Crystal  Symmetry  Theory  Remark  Result  lab value
Ti2NbGa  P4/mmm  DFT (r2SCAN)  -  bare Drude plasma energy 3.74 eV; minimum Drude plasma frequency over polarization directions 3.33 eV; energy of the lowest-lying plasmon 18.29 eV; percentage of solar radiation absorbed by an opaque slab 40 %; VLT (10 nm film) 19 %; width of the hyperbolic region 0.00 eV  -
monoclinic BeSiAsP  Cc  DFT (r2SCAN)  -  heat capacity per unit mass at 300 K 0.550 kJ/(kg K)  -
tetragonal RuRh2Ag  P4/mmm  DFT (r2SCAN)  -  mean atomic volume 14.5 Å³ per atom  -
tetragonal LaCeS2F2  P4mm  DFT (r2SCAN)  -  mean Bader charge on lanthanum atoms 2.10 e; mean Bader charge on cerium atoms 2.07 e; mean Bader charge on sulfur atoms -1.25 e; mean Bader charge on fluorine atoms -0.83 e  -
ScHBrI  R3m  HSE12  -  theoretical minimum direct energy gap 3.630 eV  -
tetragonal Ba8Sb5Cl  I-4  r²SCAN + spin-orbit coupling  -  valence-band spin splitting Δv 0.00 meV; conduction-band spin splitting 0.00 meV  -
hexagonal GdMgAu  P-62m  DFT (r2SCAN)  -  bulk modulus 73 GPa  -
cubic Mg2Er  Fd-3m  DFT (PBEsol)  -  mean atomic volume 26.0 Å³ per atom  Mg2Er (P63/mmc): volume = 25.20 Å³/atom (diffraction)
tetragonal Ba2Pd3PtIn4  P-4m2  DFT (r2SCAN)  -  NN Pd–In separation 2.72 angstrom; NN Pt–In separation 2.72 angstrom; NN Ba–Pd separation 3.47 angstrom  -
hexagonal RbNaSeO4  P6_3  DFT (r2SCAN)  -  splitting of the top two valence bands 0.00 eV  -
P-3m1 HfTe2(0001) on Pnma Ca3AsN(110)  -  r²SCAN+rVV10 with HSE06 band edges  this method failed a lab check: a barrier's change between two metals on one substrate  Schottky barrier to the conduction band 1.59 eV; Schottky barrier to the valence band 0.04 eV  -
tetragonal KY2Ti2O5S2  P4/mmm  DFT (r2SCAN)  -  mean combined spin moment of each Ti atom and the polarization it induces 0.50 Bohr magnetons  -